Q: What does r²SCAN give for orthorhombic CoGaSe3 (Pnma)?
A: The calculated E_gap is 1.1 eV.

Q: What does r²SCAN give for tetragonal ScZr2ZnN (P4/mmm)?
A: The calculated E_gap is 0.0 eV.

Task: estimate the HSE result for cubic Li4(BH4)(NH2)3 (I213).
Answer: calculated E_gap 5.2 eV

Q: What does rev-vdW-DF2 give for Ca5PdAg4 (P4/mmm)?
A: The calculated E_gap is 0.0 eV.

Q: What does HISS give for orthorhombic Rh3AsP (I212121) ((100) in-plane biaxial strain of +0.8%)?
A: The calculated E_gap is 0.0 eV.

Q: What does BLYP give for orthorhombic In2B2NAs3 (Amm2) (at 3 GPa)?
A: The calculated E_gap is 0.0 eV.

Q: What does PBE0 give for rhombohedral Sr24Ca7HgO32 (R3m) (spin-unpolarized)?
A: The calculated E_gap is 3.7 eV.

Task: estimate the r2SCAN+rVV10 result for orthorhombic Bi6Cu3S10I (Pnma).
Answer: calculated E_gap 0.8 eV

Q: What does mBEEF give for monoclinic Cd3ZnTe2Se2 (Cm) (ordered P1 structure with 50% unlike-atom pairs)?
A: The calculated E_gap is 1.1 eV.

Q: What does r2SCAN+U give for FeAuO3 (C2/m)?
A: The calculated E_gap is 0.8 eV.

Task: estimate the r²SCAN result for orthorhombic V2Rh5Si (Pbam).
Answer: calculated E_gap 0.0 eV

Q: What does HSE give for trigonal YbSnTeO6 (P312)?
A: The calculated E_gap is 0.0 eV.

Q: What does HSE give for alpha-Zn2P2O7 (C2/c)?
A: The calculated E_gap is 5.9 eV.

Q: What does GGA-PBEsol give for tetragonal MgZnO2 (P4/nmm)?
A: The calculated E_gap is 2.0 eV.
When MgZnO2 (alloy, P63mc) is measured, the band gap is 4.5 eV (film).

Q: What does HSE give for triclinic Pr7C3I10 (P-1) (remark: 4f levels left out)?
A: The calculated E_gap is 0.0 eV.

Q: What does optPBE-vdW give for orthorhombic In3BP2Sb2 (Pmm2)?
A: The calculated E_gap is 0.0 eV.

Task: estimate the AM05 result for alpha-Mn2O3 (Pbca).
Answer: calculated E_gap 0.0 eV
Experiment gives Mn2O3 (ζ, perovskite, P-1) a band gap of 0.45 eV (direct).

Q: What does rVV10 give for monoclinic VPb2I6 (C2/m)?
A: The calculated E_gap is 1.1 eV.

Q: What does HSE give for trigonal SrBiPuO6 (P-31c)?
A: The calculated E_gap is 2.9 eV.

Task: estimate the HSE result for K6TcP4 (P63mc).
Answer: calculated E_gap 0.0 eV

Q: What does r²SCAN give for orthorhombic VWSi2 (Cmme)?
A: The calculated E_gap is 0.0 eV.

Q: What does rev-vdW-DF2 give for InGa3P4 (P3m1)?
A: The calculated E_gap is 0.8 eV.

Task: estimate the HSE result for B2NP (P-4m2) (at 4 GPa).
Answer: calculated E_gap 1.4 eV

Q: What does HSE give for monoclinic KFeTc2O8 (C2/m)?
A: The calculated E_gap is 0.0 eV.

Task: estimate the HSE result for AlMo5 (Cmmm) (+1.5% biaxial strain in the (010) plane, other dimensions held).
Answer: calculated E_gap 0.0 eV

Task: estimate the r²SCAN result for monoclinic BaSr5Pt3 (P2/m).
Answer: calculated E_gap 0.0 eV

Q: What does r²SCAN give for orthorhombic K3PuO4 (Cmmm)?
A: The calculated E_gap is 1.3 eV.

Task: estimate the GW (G0W0@r2SCAN) result for orthorhombic NaGe2N3 (Cmc21) (start: r²SCAN).
Answer: calculated E_gap 4.5 eV

Q: What does GGA-PBE give for tetragonal Pb2MnO4 (P-421c)?
A: The calculated E_gap is 1.4 eV.

Q: What does DD-r2SCANH give for LiNbO3-type MgTiO3 (R3c) (-1% uniaxial strain along [11-20])?
A: The calculated E_gap is 5.8 eV.
Experiment gives unstrained MgTiO3 (R-3) a band gap of 3.7 eV (298 K).

Task: estimate the r²SCAN result for tetragonal V5Se4 (I4/m) ((001) in-plane biaxial strain of +1.5%).
Answer: calculated E_gap 0.0 eV

Task: estimate the HSE06+D3 result for rhombohedral YBi3O6 (R3m).
Answer: calculated E_gap 2.3 eV